Computed values

DFT (r2SCAN) predicts that Cu2B2S3 (Cmcm, No. 63) has a density of 4.29 g/cm³ and a cohesive energy of 4.28 eV/atom.

DFT-PBEsol predicts that BaS (Fm-3m, No. 225) (at the lattice parameters of PbS) has a mean distance to the nearest neighbour of 2.950 Å and a mean distance from the Ba site to its 6 nearest neighbours of 2.950 Å.

DFT-PBE gives Eu(OH)2·H2O (Pmc2_1, No. 26) a formation energy of -1.50 eV/atom.

r2SCAN+rVV10 predicts that CsSiCl3 (R3m) has a formation energy of -1.52 eV/atom.

isotropic Eliashberg theory in PBEsol gives LiMoSiAs (P4/nmm, No. 129) a superconducting temperature by isotropic Eliashberg theory of 0.0 K.

HSEsol predicts that rock-salt BaTe (Fm-3m) (+1% biaxial strain in the (001) plane) has a calculated band gap of 2.21 eV.

MACE-MPA-0 (machine-learned potential) gives a neutral interstitial hydrogen atom in inverse spinel MgGa2O4 (Imma, No. 74) (28-atom cell, chemical potentials of the pure elements) a formation energy of 0.92 eV.

r2SCAN+rVV10 predicts that BiSeI (Pnma, No. 62) (remark: without LO-TO splitting) has a highest zone-center phonon frequency of 178 cm-1. In the lab, BiSeI (Pnma) shows a highest zone-centre phonon of 181 cm⁻¹ (film, Raman).

DFT-PBE predicts that rock-salt NaBr (Fm-3m) (at 2 GPa) has a hole mass (harmonic mean over directions) of 0.908 m_e.

DFT (r2SCAN) gives MoZr2C2N (P3m1, No. 156) a density of states within about 0.2 eV of the Fermi level of 0.348 states/eV per atom, a shear modulus (Hill average) of 164.8 GPa, a Young's modulus (Hill average) of 408.2 GPa, an elastic constant C11 of 469.0 GPa, an elastic constant C12 of 147.1 GPa and an elastic constant C13 of 160.7 GPa.

DFT (r2SCAN) predicts that KSn2 (P63/mmc) has a phonon-limited resistivity at 300 K of 41.8 μΩ cm.

DFT (r2SCAN) predicts that Pd2PtGa6 (P-3m1, No. 164) has a density of 8.80 g/cm³, an energy above competing phases of 15 meV/atom, a cohesive energy of 3.94 eV/atom and a states at Fermi level of 0.35 per eV per atom.